First-principles data

YbCu4Ag [F-43m]
functional: r2SCAN
isochoric heat capacity (50 K): 54.6 J/(mol K)
isochoric heat capacity (100 K): 108.0 J/(mol K)
isochoric heat capacity (200 K): 136.8 J/(mol K)
isochoric heat capacity (298 K): 143.4 J/(mol K)
isochoric heat capacity (600 K): 148.2 J/(mol K)
isochoric heat capacity (1000 K): 149.4 J/(mol K)

vanadium(III) chloride (VCl3) [P-1]
functional: r2SCAN+U+rVV10
isochoric heat capacity (50 K): 22.8 J/(mol K)
isochoric heat capacity (100 K): 52.8 J/(mol K)
isochoric heat capacity (200 K): 81.6 J/(mol K)
isochoric heat capacity (298 K): 90.8 J/(mol K)
isochoric heat capacity (600 K): 97.2 J/(mol K)
isochoric heat capacity (1000 K): 98.8 J/(mol K)
experiment: VCl3 (R-3): heat capacity 93.2 J/(mol K) (298.15 K, evaluated compilation)